According to PBEsol, Zr2N (P42/mnm) has a lowest optical phonon at the zone centre (negative if imaginary) of 52.15 cm⁻¹, a mean linear thermal expansion coefficient at 300 K of 5.376 10⁻⁶/K, a mean Grüneisen parameter at 300 K of 1.357, a heat capacity at constant pressure at 300 K of 63.96 J/(mol K) and an entropy at 298.15 K of 69.36 J/(mol K).
According to PET-OMAD-S (machine-learned potential), monoclinic BeCuInSe3 (Cm) has a lowest optical phonon at the zone centre (negative if imaginary) of 55.61 cm⁻¹, a mean linear thermal expansion coefficient at 300 K of 6.977 10⁻⁶/K, a mean Grüneisen parameter at 300 K of 0.759, a heat capacity at constant pressure at 300 K of 136.98 J/(mol K) and an entropy at 298.15 K of 205.26 J/(mol K).
According to r²SCAN, tetragonal C5PbSi4 (I-4) has a lowest optical phonon at the zone centre (negative if imaginary) of 190.2 cm⁻¹, a mean linear thermal expansion coefficient at 300 K of 2.929 10⁻⁶/K, a mean Grüneisen parameter at 300 K of 0.821, a heat capacity at constant pressure at 300 K of 147.8 J/(mol K) and an entropy at 298.15 K of 112.4 J/(mol K).
According to PBEsol, cubic AsRhTe (P213) has a lowest optical phonon at the zone centre (negative if imaginary) of 99.66 cm⁻¹, a mean linear thermal expansion coefficient at 300 K of 7.138 10⁻⁶/K, a mean Grüneisen parameter at 300 K of 1.482, a heat capacity at constant pressure at 300 K of 70.62 J/(mol K) and an entropy at 298.15 K of 91.89 J/(mol K).
According to PBEsol, cubic Au3TaTe4 (P-43m) has a lowest optical phonon at the zone centre (negative if imaginary) of 36.24 cm⁻¹, a mean electronic relative permittivity of 10.69, a mean Grüneisen parameter at 300 K of 0.583, a heat capacity at constant pressure at 300 K of 194.96 J/(mol K), an entropy at 298.15 K of 371.04 J/(mol K) and a long-wavelength refractive index (mean over directions) of 3.270.
According to r²SCAN, FeB-type BHf has a lowest optical phonon at the zone centre (negative if imaginary) of 128.8 cm⁻¹, a mean linear thermal expansion coefficient at 300 K of 5.755 10⁻⁶/K, a mean Grüneisen parameter at 300 K of 1.398, a heat capacity at constant pressure at 300 K of 39.86 J/(mol K) and an entropy at 298.15 K of 43.46 J/(mol K).
According to PET-OMAD-S (machine-learned potential), monoclinic As2NbP2V (Cm) has a lowest optical phonon at the zone centre (negative if imaginary) of 148.6 cm⁻¹, a mean linear thermal expansion coefficient at 300 K of 7.673 10⁻⁶/K, a mean Grüneisen parameter at 300 K of 1.311, a heat capacity at constant pressure at 300 K of 134.70 J/(mol K) and an entropy at 298.15 K of 147.78 J/(mol K).
According to r²SCAN, rhombohedral AlO6Sc2Y (R-3) has a lowest optical phonon at the zone centre (negative if imaginary) of 153.1 cm⁻¹, a mean linear thermal expansion coefficient at 300 K of 5.350 10⁻⁶/K, a mean Grüneisen parameter at 300 K of 0.946, a heat capacity at constant pressure at 300 K of 188.2 J/(mol K) and an entropy at 298.15 K of 159.2 J/(mol K).
According to PET-OMAD-S (machine-learned potential), monoclinic HfO2 (at 6 GPa) has a lowest optical phonon at the zone centre (negative if imaginary) of 134.8 cm⁻¹, a mean linear thermal expansion coefficient at 300 K of 5.184 10⁻⁶/K, a mean Grüneisen parameter at 300 K of 0.960, a heat capacity at constant pressure at 300 K of 56.19 J/(mol K) and an entropy at 298.15 K of 53.79 J/(mol K). Experimentally, HfO2 (P21/c) at ambient pressure has a heat capacity of 60.3 J/(mol K) (298.15 K, evaluated compilation). Experimentally, HfO2 (monoclinic, P21/c) at ambient pressure has a linear thermal expansion coefficient of 5.8 10⁻⁶/K (ceramic, mean up to the stated temperature) and a standard entropy of 59.4 J/(mol K) (298 K).
At the PBEsol level, cubic RhSr2 (Fm-3m) shows a lowest optical phonon at the zone centre (negative if imaginary) of 102.0 cm⁻¹, a mean linear thermal expansion coefficient at 300 K of 18.72 10⁻⁶/K, a mean Grüneisen parameter at 300 K of 1.452, a heat capacity at constant pressure at 300 K of 77.13 J/(mol K) and an entropy at 298.15 K of 147.03 J/(mol K).
At the PET-OMAD-S (machine-learned potential) level, NiNbAl2 (P4/mmm) shows a lowest optical phonon at the zone centre (negative if imaginary) of 124.5 cm⁻¹, a mean linear thermal expansion coefficient at 300 K of 9.142 10⁻⁶/K, a mean Grüneisen parameter at 300 K of 1.623, a heat capacity at constant pressure at 300 K of 90.88 J/(mol K) and an entropy at 298.15 K of 109.12 J/(mol K).
At the PET-OMAD-S (machine-learned potential) level, tetragonal Al3BN2P2 (P-4m2) shows a lowest optical phonon at the zone centre (negative if imaginary) of 156.2 cm⁻¹, a mean linear thermal expansion coefficient at 300 K of 3.911 10⁻⁶/K, a mean Grüneisen parameter at 300 K of 0.770, a heat capacity at constant pressure at 300 K of 138.32 J/(mol K) and an entropy at 298.15 K of 108.56 J/(mol K).
At the PBEsol level, tetragonal Nb2W (I4/mmm) shows a lowest optical phonon at the zone centre (negative if imaginary) of 175.3 cm⁻¹, a mean linear thermal expansion coefficient at 300 K of 6.055 10⁻⁶/K, a mean Grüneisen parameter at 300 K of 1.692, a heat capacity at constant pressure at 300 K of 73.02 J/(mol K) and an entropy at 298.15 K of 97.35 J/(mol K).
At the PBEsol level, orthorhombic AlGaN2 (Pmn21) shows a lowest optical phonon at the zone centre (negative if imaginary) of 156.4 cm⁻¹, a mean linear thermal expansion coefficient at 300 K of 3.412 10⁻⁶/K, a mean Grüneisen parameter at 300 K of 0.797, a heat capacity at constant pressure at 300 K of 66.28 J/(mol K) and an entropy at 298.15 K of 53.60 J/(mol K).
At the r²SCAN level, tetragonal AlMo2W (P4/mmm) shows a lowest optical phonon at the zone centre (negative if imaginary) of 142.5 cm⁻¹, a mean linear thermal expansion coefficient at 300 K of 6.359 10⁻⁶/K, a mean Grüneisen parameter at 300 K of 1.778, a heat capacity at constant pressure at 300 K of 95.24 J/(mol K) and an entropy at 298.15 K of 124.00 J/(mol K).
According to PBEsol, orthorhombic AlO4V (Cmcm) has a lowest optical phonon at the zone centre (negative if imaginary) of 179.6 cm⁻¹, a mean linear thermal expansion coefficient at 300 K of 5.801 10⁻⁶/K, a mean Grüneisen parameter at 300 K of 0.719, a heat capacity at constant pressure at 300 K of 103.20 J/(mol K), an entropy at 298.15 K of 85.26 J/(mol K) and a mean electronic relative permittivity of 4.142.
According to PBEsol, cubic RuTaW2 (F-43m) has a lowest optical phonon at the zone centre (negative if imaginary) of 132.5 cm⁻¹, a mean linear thermal expansion coefficient at 300 K of 5.890 10⁻⁶/K, a mean Grüneisen parameter at 300 K of 2.014, a heat capacity at constant pressure at 300 K of 98.64 J/(mol K) and an entropy at 298.15 K of 143.00 J/(mol K).
At the LDA level, tetragonal BMg3N3 (P4/mmm) (at 5 GPa) shows a lowest optical phonon at the zone centre (negative if imaginary) of 145.8 cm⁻¹, a mean linear thermal expansion coefficient at 300 K of 8.992 10⁻⁶/K, a thermal expansion coefficient across the c axis at 300 K of 10.10 10⁻⁶/K, a thermal expansion coefficient along the c axis at 300 K of 6.771 10⁻⁶/K, a mean Grüneisen parameter at 300 K of 1.415 and a heat capacity at constant pressure at 300 K of 120.82 J/(mol K).
According to PBEsol, cubic Cu2InMg (Fm-3m) has a lowest optical phonon at the zone centre (negative if imaginary) of 107.1 cm⁻¹, a mean linear thermal expansion coefficient at 300 K of 20.62 10⁻⁶/K, a mean Grüneisen parameter at 300 K of 2.267, a heat capacity at constant pressure at 300 K of 99.56 J/(mol K) and an entropy at 298.15 K of 151.68 J/(mol K).
According to r²SCAN, cubic V3W5 (Im-3m) has a lowest optical phonon at the zone centre (negative if imaginary) of 148.3 cm⁻¹, a mean linear thermal expansion coefficient at 300 K of 5.315 10⁻⁶/K, a mean Grüneisen parameter at 300 K of 1.681, a heat capacity at constant pressure at 300 K of 188.48 J/(mol K) and an entropy at 298.15 K of 233.68 J/(mol K).
According to PET-OMAD-S (machine-learned potential), tetragonal CaMgSi (P4/nmm) has a lowest optical phonon at the zone centre (negative if imaginary) of 141.1 cm⁻¹, a mean linear thermal expansion coefficient at 300 K of 15.65 10⁻⁶/K, a thermal expansion coefficient across the c axis at 300 K of 18.53 10⁻⁶/K, a thermal expansion coefficient along the c axis at 300 K of 9.897 10⁻⁶/K, a mean Grüneisen parameter at 300 K of 1.363 and a heat capacity at constant pressure at 300 K of 70.02 J/(mol K).
At the PET-OMAD-S (machine-learned potential) level, chalcopyrite BCuTe2 shows a lowest optical phonon at the zone centre (negative if imaginary) of 66.93 cm⁻¹, a mean linear thermal expansion coefficient at 300 K of 7.296 10⁻⁶/K, a mean Grüneisen parameter at 300 K of 1.004, a heat capacity at constant pressure at 300 K of 87.68 J/(mol K) and an entropy at 298.15 K of 124.04 J/(mol K).
At the PET-OMAD-S (machine-learned potential) level, tetragonal Al2CuTi (P4/mmm) shows a lowest optical phonon at the zone centre (negative if imaginary) of 150.8 cm⁻¹, a mean linear thermal expansion coefficient at 300 K of 13.88 10⁻⁶/K, a mean Grüneisen parameter at 300 K of 1.834, a heat capacity at constant pressure at 300 K of 91.88 J/(mol K) and an entropy at 298.15 K of 106.44 J/(mol K).
At the PBEsol level, α-CdO4S shows a lowest optical phonon at the zone centre (negative if imaginary) of 62.58 cm⁻¹, a mean linear thermal expansion coefficient at 300 K of 8.853 10⁻⁶/K, a mean Grüneisen parameter at 300 K of 0.635, a heat capacity at constant pressure at 300 K of 102.54 J/(mol K) and an entropy at 298.15 K of 126.54 J/(mol K). Experiment gives it a heat capacity of 99.6 J/(mol K) (orthorhombic) and a standard entropy of 123 J/(mol K) (orthorhombic, 298 K).
At the PBEsol level, vacancy-ordered double perovskite Cs2I6Pd shows a lowest optical phonon at the zone centre (negative if imaginary) of 30.59 cm⁻¹, a mean linear thermal expansion coefficient at 300 K of 40.98 10⁻⁶/K, a mean Grüneisen parameter at 300 K of 1.416, a heat capacity at constant pressure at 300 K of 232.65 J/(mol K) and an entropy at 298.15 K of 498.87 J/(mol K).
According to PBEsol, cubic NiPtSi (F-43m) has a lowest optical phonon at the zone centre (negative if imaginary) of 209.7 cm⁻¹, a mean linear thermal expansion coefficient at 300 K of 7.994 10⁻⁶/K, a mean Grüneisen parameter at 300 K of 1.848, a heat capacity at constant pressure at 300 K of 68.64 J/(mol K) and an entropy at 298.15 K of 86.16 J/(mol K).
According to PBEsol, tetragonal NbTa3 (P4/mmm) has a lowest optical phonon at the zone centre (negative if imaginary) of 100.8 cm⁻¹, a mean linear thermal expansion coefficient at 300 K of 6.842 10⁻⁶/K, a mean Grüneisen parameter at 300 K of 1.758, a heat capacity at constant pressure at 300 K of 101.24 J/(mol K) and an entropy at 298.15 K of 157.68 J/(mol K).
According to r²SCAN, tetragonal AuTa3 (P4/mmm) has a lowest optical phonon at the zone centre (negative if imaginary) of 100.7 cm⁻¹, a mean linear thermal expansion coefficient at 300 K of 7.739 10⁻⁶/K, a mean Grüneisen parameter at 300 K of 2.075, a heat capacity at constant pressure at 300 K of 100.76 J/(mol K) and an entropy at 298.15 K of 169.08 J/(mol K).
At the r²SCAN level, Ni2CuAl (Pmmm) shows a lowest optical phonon at the zone centre (negative if imaginary) of 182.3 cm⁻¹, a mean linear thermal expansion coefficient at 300 K of 11.13 10⁻⁶/K, a mean Grüneisen parameter at 300 K of 1.838, a heat capacity at constant pressure at 300 K of 92.76 J/(mol K) and an entropy at 298.15 K of 107.76 J/(mol K).
According to PET-OMAD-S (machine-learned potential), tetragonal Te4Ti (P4/mcc) has a lowest optical phonon at the zone centre (negative if imaginary) of 63.36 cm⁻¹, a mean linear thermal expansion coefficient at 300 K of 10.62 10⁻⁶/K, a mean Grüneisen parameter at 300 K of 0.791, a heat capacity at constant pressure at 300 K of 121.15 J/(mol K) and an entropy at 298.15 K of 204.10 J/(mol K).
According to r²SCAN, SrTe2 (I4/mcm) has a lowest optical phonon at the zone centre (negative if imaginary) of 36.00 cm⁻¹, a heat capacity at constant pressure at 300 K of 75.09 J/(mol K) and an entropy at 298.15 K of 142.59 J/(mol K).
According to PBEsol, cubic CuLi2Sb (F-43m) has a lowest optical phonon at the zone centre (negative if imaginary) of 130.9 cm⁻¹, a mean linear thermal expansion coefficient at 300 K of 23.53 10⁻⁶/K, a mean Grüneisen parameter at 300 K of 1.709, a heat capacity at constant pressure at 300 K of 93.00 J/(mol K) and an entropy at 298.15 K of 120.40 J/(mol K).